{"formula": "2H-GaP", "xc": "hybrid DFT (HSE06)", "computed energy band gap [eV]": 2.17, "observed": "GaP (wurtzite, P63mc): band gap = 2.13 eV (nanostructure, 4 K)"}